{"compound": "RbAu3Se2", "space_group": "P-3m1", "method": "HSE06", "calculated E_gap [eV]": 1.9}
{"compound": "K3YV2O8", "space_group": "P-3m1", "method": "r2SCAN", "net spin moment [μB/atom]": 0.0}
{"compound": "Sr2CuGa", "space_group": "R3m", "method": "PBEsol with the coupling to phonons", "electronic heat capacity coefficient γel [mJ/(mol K²)]": 11.36}
{"compound": "Rb2LiLaF6", "space_group": "Fm-3m", "method": "r2SCAN", "volume [Å3/atom]": 17}
{"compound": "2H-SiC", "space_group": "P63mc", "expt.": "band gap = 3.2 eV (2H)", "method": "HSE06@PBE", "calculated E_gap [eV]": 3.2}
{"compound": "SrAlO(BO3)", "space_group": "Pccn", "method": "r2SCAN", "density [g/cc]": 3.16, "ΔE vs. competing phases [meV per atom]": 2, "cohesive energy [eV/atom]": 6.41}
{"compound": "K2CuTaSe4", "space_group": "Fddd", "expt.": "volume = 28.92 Å³/atom (293 K, diffraction)", "method": "r²SCAN+rVV10", "volume [Å3/atom]": 28}
{"compound": "Rb2FeF6", "space_group": "I4/mmm", "method": "HSE06", "calculated E_gap [eV]": 3.9}
{"compound": "Y3Pd", "space_group": "Pnma", "method": "r2SCAN", "maximum on-site magnetic moment [Bohr magnetons]": 0.07, "magnetisation μ0M [T]": 0.07, "magnitude of the spin polarisation of the Fermi-level density of states [%]": 7}
{"compound": "tetragonal YC2", "system": "-3% uniaxial strain along [001], other dimensions held", "method": "PBEsol", "min. optical phonon freq. at Γ (imag. as negative) [cm⁻¹]": 330.1}
{"compound": "Ho2CuSb4", "space_group": "Pccm", "method": "r²SCAN+rVV10", "ħω_p (largest principal component) [eV]": 5.97, "plasma frequency anisotropy (ωp,max − ωp,min) [eV]": 3.60}
{"compound": "YHg", "space_group": "Pm-3m", "method": "PBEsol", "bulk modulus [GPa]": 74}
{"compound": "TiV2B2C", "space_group": "Pmmn", "method": "r2SCAN", "calculated E_gap [eV]": 0.0}
{"compound": "HfTaCN", "space_group": "P3m1", "method": "AM05", "electronic DOS in a window of about ±0.2 eV centered on the Fermi energy [states/eV per atom]": 0.198, "avg. Fermi velocity vF [10⁵ m/s]": 5.020}
{"compound": "Ba2Mn2O5", "space_group": "I4/mmm", "method": "r²SCAN+U", "magnetisation μ0M [T]": 0.00, "energy of the lowest non-ferromagnetic order relative to the ferromagnetic state [meV per magnetic atom]": -11}
{"compound": "La3Nb2N6", "space_group": "I4/mmm", "method": "PBE", "density [g/cc]": 6.77, "cohesive energy [eV/atom]": 6.63, "D(EF) [per eV per atom]": 0.20}
{"compound": "CuCrO2", "space_group": "P63/mmc", "expt.": "volume = 10.92 Å³/atom (diffraction)", "method": "r²SCAN+U", "volume [Å3/atom]": 11}
{"compound": "KTiCl3", "space_group": "C2/m", "method": "r²SCAN+U+rVV10", "ΔEf [eV/atom]": -2.0}
{"compound": "S3O4F6", "space_group": "Cm", "method": "r²SCAN+D4", "volume [Å3/atom]": 14}
{"compound": "Rb2BaS2", "space_group": "P-3m1", "method": "the Bethe-Salpeter equation (on r²SCAN's bands)", "BSE binding energy of the lowest singlet exciton [eV]": 0.484, "energy of the first bright exciton relative to the lowest singlet exciton [meV]": 0.000, "total oscillator strength per unit volume of the lowest-energy bright exciton [per nm³]": 3.02, "f_osc (first bright exciton, optimal polarization) [per nm³]": 4.5}
{"compound": "TiMoH", "space_group": "Amm2", "system": "-2.4% biaxial strain in the (001) plane", "method": "revPBE", "electronic DOS in a window of about ±0.2 eV centered on the Fermi energy [states/eV per atom]": 0.650, "avg. Fermi velocity vF [10⁵ m/s]": 4.301}
{"compound": "NiTi2N2", "space_group": "I4/mmm", "method": "r2SCAN", "density [g/cc]": 6.07, "ΔE vs. competing phases [meV per atom]": 59, "cohesive energy [eV/atom]": 6.21, "D(EF) [per eV per atom]": 0.51}
{"compound": "Sr2NbHO3", "space_group": "Immm", "method": "r2SCAN", "ΔEf [eV/atom]": -2.3}
{"compound": "InP", "system": "(110) film, about 8 Å thick", "method": "PBEsol", "a-axis lattice constant [Å]": 4.150, "lattice constant b [Å]": 5.870, "average nearest-neighbor distance [Å]": 2.521, "thickness t measured between outermost atomic centres [Å]": 6.735}